We ran r²SCAN shifted to the HSE06 gap on Na2TiSiS5 (Cmc21) and found that its calculated onset above band gap is 0.28 eV, its onset of direct absorption at 10 per μm is 2.96 eV, its direct absorption at 589 nm is 0.00 per μm and its efficiency of an ideal solar cell 0.5 μm thick by direct absorption is 12.2 %.
We ran HSE06 + spin-orbit coupling on p-type carriers in rhombohedral BaB$_2$O$_4$ (R-3c, no. 167) and found that its Seebeck coefficient at 300 K (doping 1e+18 per cm³) is 714 μV/K, its Seebeck coefficient at 300 K (doping 1e+19 per cm³) is 515 μV/K, its Seebeck coefficient at 300 K (doping 1e+20 per cm³) is 316 μV/K and its Seebeck coefficient at 300 K (doping 1e+21 per cm³) is 112 μV/K.
When monoclinic ordered HgS$_{0.75}$Te$_{0.25}$ (Pm, no. 6) is calculated with PET-OMat-S (machine-learned potential) (remark: without LO-TO splitting), the highest zone-center phonon is 250 cm⁻¹.
When rhombohedral ordered AlP$_{0.5}$As$_{0.5}$ (R3m, no. 160) ((10-10) biaxial strain, ε = -0.8%) is calculated with GGA-PBEsol, the volume is 21.4 Å³ per atom.
When monoclinic Zn$_3$Ni$_2$Zr$_2$ (C2/m, no. 12) is calculated with r²SCAN, the resistivity times mean free path along worst axis is 22.6 ×10⁻¹⁶ Ω m².
We ran DFT-LDA on hexagonal Hf$_4$C$_2$SbTe (P-6m2, no. 187) and found that its density of states within about 0.2 eV of the Fermi level is 0.345 states/eV per atom.
We ran r²SCAN on orthorhombic Mg$_6$YCa (Amm2, no. 38) and found that its colour CIELAB (L*) is 87, its colour CIELAB (a*) is 1, its colour CIELAB (b*) is 6 and its colour CIELAB (C*) is 6.
When hexagonal ZnSc$_6$S$_2$ (P-62m, no. 189) is calculated with OFR2, the density of states within about 0.2 eV of the Fermi level is 1.300 states/eV per atom.
We ran r²SCAN+rVV10 shifted to the HSE06 gap on monoclinic AgYBaTe$_3$ (C2/m, no. 12) and found that its refractive index at long wavelengths is 2.80, its electronic permittivity is 7.86, its refractive index at 589 nm is 3.24, its birefringence at long wavelengths is 0.059, its birefringence at 589 nm is 0.086 and its onset of direct absorption at 1 per μm is 1.81 eV.
When As on the Al site in CuAu-ordered In$_{0.5}$Al$_{0.5}$As (P-4m2, no. 115) is calculated with HSE, the transition level above valence band (+2/+1) is 0.39 eV, the transition level below conduction band (+2/+1) is 1.14 eV, the transition level above valence band (+1/0) is 0.79 eV and the transition level below conduction band (+1/0) is 0.74 eV.
When LiNiPaSe3 (P2_1/m) is calculated with r²SCAN shifted to the HSE06 gap, the refractive index at 589 nm (along b) is 3.34, the refractive index at 589 nm (at 38° from a) is 2.86 and the refractive index at 589 nm (at 30° from c) is 4.35.
When hexagonal Pt$_{13}$La$_3$B$_2$ (P6/mmm, no. 191) is calculated with r²SCAN, the nearest neighbours (Pt–B) is 2.21 Å, the nearest neighbours (Pt–Pt) is 2.72 Å and the nearest neighbours (La–Pt) is 3.14 Å.
When antifluorite K$_2$S is calculated with r²SCAN+rVV10, the highest phonon frequency is 242 cm-1, the highest longitudinal phonon frequency at gamma is 242 cm-1, the mean phonon frequency is 130 cm-1, the Debye temperature of the mean phonon frequency is 250 K, the widest phonon gap is 9 cm-1 and the zero point energy is 24.3 meV/atom.
We ran HSE on rhombohedral WY$_6$O$_{12}$ (R-3, no. 148) and found that its calculated band gap is 4.70 eV.
We ran r²SCAN on Mg3Au2Ga4 (C2/m) and found that its interband ε2 (0.5 eV) is 79, its interband ε2 (0.75 eV) is 50, its interband ε2 (1 eV) is 43, its interband ε2 (1.25 eV) is 39, its interband ε2 (1.5 eV) is 30 and its interband ε2 (2 eV) is 28.
We ran LDA+U on Cu2Bi2ZrO4Se2 (I4/mmm) and found that its hole mass (harmonic mean over directions) is 0.607 m_e.
We ran r²SCAN on tetragonal FeTi$_2$Hf$_8$Sb$_5$ (I422, no. 97) and found that its mean Bader basin volume (Hf) is 17.1 Å³, its mean Bader basin volume (Ti) is 13.3 Å³, its mean Bader basin volume (Fe) is 18.4 Å³ and its mean Bader basin volume (Sb) is 28.3 Å³.
When a dilute Ge impurity in tetragonal Pt$_2$Si (I4/mmm, no. 139) is calculated with r²SCAN (remark: it replaces Si), the heat of solution at saturation is 0.05 eV and the change of volume is 3.4 Å³ per solute atom.
When rhombohedral AlLaO$_3$ is calculated with DD-PBE0, the calculated band gap is 5.71 eV. When it is measured, the band gap is 5.6 eV (single crystal, optical measurement).
When tetragonal AlGaHgSiAs$_4$ (I-4, no. 82) (wavelength: 940, thickness: 600, diameter: 5, bias: 1.2, gap: HSE06, bands: hse06) is calculated with a photodiode's simulation (drift-diffusion, with HSE06's gap and carriers and r²SCAN's spectrum), the photodiode bandwidth is 70.27 GHz, the quantum efficiency at 940 nm is 65 %, the bandwidth-efficiency product is 45.82 GHz and the saturation current density is 28819.8 A/cm².
When cinnabar (HgS) ((11-20) biaxial strain, ε = +0.8%) is calculated with rVV10, the calculated band gap is 1.15 eV. In the lab, unstrained HgS (P3121) shows a band gap of 2.1 eV (red form).
When hexagonal Zn$_{17}$Dy$_2$ (P6$_3$/mmc, no. 194) is calculated with r²SCAN, the states at the Fermi level per eV per atom of its element (Dy 5d) is 0.74 and the states at the Fermi level per eV per atom of its element (Zn 3d) is 0.006.
We ran r²SCAN on Pd3PtAl3Ge (R3) and found that its permittivity at 633 nm (ε1) is 3.3 and its permittivity at 633 nm (ε2) is 27.
We ran r²SCAN on tetragonal Al$_4$Ni$_3$Fe (P4/mmm, no. 123) and found that its colour CIELAB (L*) is 73, its colour CIELAB (a*) is 4, its colour CIELAB (b*) is 4 and its colour CIELAB (C*) is 6.
We ran r²SCAN with HSE06 band edges on a F-for-O substitution in monoclinic Al$_2$Ge$_2$O$_7$ (C2/c, no. 15) (4e site, x = 0, y = 0.67, z = 0.25, in the growth limit that most favours the defect) and found that its formation energy with Fermi level at valence band top (charge +1) is -1.66 eV, its formation energy with Fermi level at valence band top (charge 0) is 2.65 eV and its formation energy with Fermi level at valence band top (charge -1) is 6.06 eV.
We ran r²SCAN on La4OS4Cl2 (Cmc21) and found that its formation energy is -2.81 eV per atom.
When monoclinic Ge$_2$SbS$_3$ (P2$_1$/m, no. 11) is calculated with r²SCAN+rVV10, the mean on site force constant (Ge) is 114 N/m, the mean on site force constant (Sb) is 119 N/m and the mean on site force constant (S) is 109 N/m.
We ran r²SCAN+rVV10 on Mg4ZnSe5 (R3m) and found that its bulk over shear modulus is 2.86, its longitudinal sound speed is 4.63 km/s, its transverse sound speed is 2.26 km/s, its mean sound speed is 2.54 km/s, its Debye temperature is 257 K and its minimum lattice thermal conductivity is 0.59 W/(m K).
We ran r²SCAN+rVV10 on glassy Si–N–H (43 at.% Si, 21 at.% N and 36 at.% H, 2.066 g/cm3) (remark: a learned potential made the glass; this method failed its lab check; its conductivities tend to be low) and found that its Allen-Feldman thermal conductivity at 300 K is 0.584 W/(m K) and its thermal diffusivity at 300 K is 0.327 mm²/s.
We ran r²SCAN on cubic Ni$_3$Nb$_3$C (Fd-3m, no. 227) and found that its mean phonon frequency (Nb) is 159 cm-1, its mean phonon frequency (Ni) is 186 cm-1 and its mean phonon frequency (C) is 609 cm-1.
When monoclinic Ni$_7$Mg$_3$As$_4$ (C2/m, no. 12) is calculated with r²SCAN, the states at the Fermi level is 0.54 per eV per atom.
We ran r²SCAN+SOC on Nb2CuCS2 (P3m1) and found that its volume is 14.7 Å³ per atom.